First-principles data

Within r²SCAN+rVV10, Rb3Ca2PbBr9 (P-3m1, no. 164) is found to have an E_hull of 63 meV atom⁻¹, an atomisation energy per atom of 3.46 eV per atom, a theoretical density of 3.74 g/cc and a formation energy E_f calculated with spin–orbit coupling (SOC) of -1.882 eV per atom.
Within DFT-r2SCAN, Pt5In2S6 (P21/c, no. 14) is found to have an elastic constant C11 of 115 GPa, an elastic constant C12 of 46.3 GPa, an elastic constant C13 of 66.8 GPa, an elastic constant C22 of 129 GPa, an elastic constant C23 of 41.3 GPa and an elastic constant C33 of 86.8 GPa.
MgGaAlO4 (P4122, no. 91) was studied in DFT-r2SCAN, where its shear elastic modulus equals 115 GPa, its elastic modulus (E) equals 291 GPa, its Poisson's ratio ν equals 0.26, its theoretical density equals 4.52 g/cc, its bulk modulus B equals 205 GPa and its universal anisotropy index A^U equals 0.35.
Within DFT-r2SCAN, Sr3Ga3Ge2SbO14 (P321, no. 150) (evaluated at temperature T = 300 K) is found to have a frequency at which the normalised accumulated lattice thermal conductivity for 100 nm crystallites reaches 50% of 67 cm⁻¹ and a frequency at which the normalised accumulated lattice thermal conductivity for 100 nm crystallites reaches 90% of 268 cm⁻¹.
orthorhombic CrVO4 was studied in r²SCAN+U, where its phonon mean free path at 50% cumulative lattice thermal conductivity at 300 K (BTE, r2SCAN+U) equals 76.6 nm and its four-phonon contribution to the total scattering rate of heat-carrying phonons at 300 K (BTE, r2SCAN+U) equals 3.1 %.
BaZrMoN4 (P21/m, no. 11) was studied in DFT-r2SCAN, where its energy offset between the first and second valence bands equals 0.34 eV.
Within r²SCAN+rVV10, Ca4Ge2S3 (P-3m1) is found to have a cell volume per atom of 23 Å3/atom.
A self-trapped hole (STH) in Mg2Al2Se5 (P-3m1, no. 164) was studied in r²SCAN+rVV10, where its EST equals 0.02 eV.
Within DFT-r2SCAN, MnFe2 (C2/m, no. 12) is found to have a shear elastic modulus of 62.8 GPa, an elastic modulus (E) of 160 GPa, a Poisson's ratio ν of 0.27, a theoretical density of 7.49 g/cc, a bulk modulus B of 116 GPa and a universal anisotropy index A^U of 2.2.
Within DFT-r2SCAN, Y2OS (P4/nmm, no. 129) is found to have a ⟨q_Bader⟩(Y) of 1.70 e, a ⟨q_Bader⟩(O) of -1.49 e and a ⟨q_Bader⟩(S) of -1.92 e.
Within DFT-r2SCAN, Ba2In2O5 (P4/mmm, no. 123) is found to have an energy offset between the first and second valence bands of 0.02 eV.
Within DFT-r2SCAN, a neutral Sn vacancy (V_Sn) in BaSn2 (P-3m1, no. 164) (Sn-rich) is found to have a defect formation energy without geometry optimisation of 1.78 eV and a total moment difference (final − initial) of 0.0 μB.
Ba4Ir2Ga3 (C2/m, no. 12) was studied in DFT-r2SCAN, where its total spin magnetic moment with spin-orbit coupling equals 0.58 μB per formula unit.
Within vdW-DF3-opt1, SrPt3C (P4mm, no. 99) is found to have a computed energy gap of 0.0 eV.
VSbS4 (C2/m) was studied in r²SCAN+rVV10, where its ⟨q_Bader⟩(V) equals 1.59 e, its ⟨q_Bader⟩(Sb) equals 1.64 e and its ⟨q_Bader⟩(S) equals -0.81 e.
Within optB88-vdW, Au5Al (P4/mmm) is found to have an electronic density of states near the Fermi level (within about 0.2 eV) of 0.301 states/eV per atom.
MnCo10B3 (Fm-3m, no. 225) was studied in DFT-r2SCAN, where its NN Co–B separation equals 2.03 Å and its NN Mn–Co separation equals 2.37 Å.
Mg2HgZnTe4 (I-42m, no. 121) was studied in vdW-DF2, where its cell volume per atom equals 36 Å3/atom.
Within DFT-r2SCAN, a (001) slab of Ba3BiO6 (P21/c, no. 14) (top layer O, then BaBi and, on the other side, top layer O, then O and 2 Ba) is found to have a surface energy γ̄ (mean of top and bottom surfaces) of 0.28 J m⁻² and a mean direction-averaged surface stress (tensile positive) of 0.1 N/m.
Within r²SCAN+rVV10, cubic SrMnO3(100) with an orthorhombic CrB4(101) overlayer (remark: this method failed a lab check: work of separation) is found to have an interface separation energy of 3.35 J m⁻².
Within DFT-PBEsol, CaAg2GeS4 (I222) (+1.5% uniaxial strain along [100], other dimensions held) is found to have a strain energy per atom of 1.584 meV atom⁻¹ and a uniaxial stress σ (positive in tension) of 1.589 GPa.
Within r²SCAN+rVV10, O3-LiCrO2 is found to have a formation energy per atom of -2.5 eV per atom.
Within DFT-r2SCAN, the (210) surface of TaCoP (Pnma) (ending in P over Ta) is found to have a surface energy of 2.0 J m⁻².
InGaP2 (P3m1, no. 156) was studied in DFT-HSE06, where its computed energy gap equals 1.4 eV. As measured, InGaP2 (alloy, F-43m) has a band gap of 1.9 eV (295 K).
Within DFT-r2SCAN, ScOsO4 (P21/c, no. 14) is found to have a hole effective mass along the b axis of 1.6 m_0, a mh* normal to the bc plane of 1.6 m_0 and a c-axis hole effective mass of 3.0 m_0.
Ti2Pd3 (Cmcm, no. 63) was studied in DFT-r2SCAN, where its ε1 at 633 nm equals 9.1 and its imaginary part of the dielectric function at 633 nm equals 17.
Within DFT-r2SCAN, Sc3FeZn2 (P4/mmm, no. 123) is found to have a spontaneous magnetization of 0.093 T and a spin polarization at the Fermi level of -31 %.
Within DFT-PBEsol, Ag2AsS3 (Imm2) is found to have a cell volume per atom of 22 Å3/atom.
La2NiPt3P4 (P-4m2) was studied in DFT-r2SCAN, where its ε1 at 633 nm equals 4.4 and its imaginary part of the dielectric function at 633 nm equals 14.
Within evGW@r²SCAN, ilmenite CdSnO3 (R-3) (+1.2% uniaxial strain along [1-100]) is found to have a computed minimum direct energy gap of 3.073 eV. When unstrained CdSnO3 (ilmenite, R-3) is measured, the band gap is 3.07 eV.
Within r²SCAN+rVV10, α-BeCl2 (Ibam) is found to have a cell volume per atom of 22 Å3/atom. When BeCl2 (Ibam) is measured, the volume is 22.58 Å³/atom (diffraction).
Within r²SCAN+rVV10, Cs3ScU2Se6 (C2/m, no. 12) is found to have an EFG Vzz (Sc) of 0.18 ×10²¹ V/m², an asymmetry parameter η of the Sc EFG tensor of 0.24, an absolute value of the nuclear quadrupole coupling constant of scandium of 0.942 MHz and a highest pure quadrupole resonance frequency of scandium of 0.201 MHz.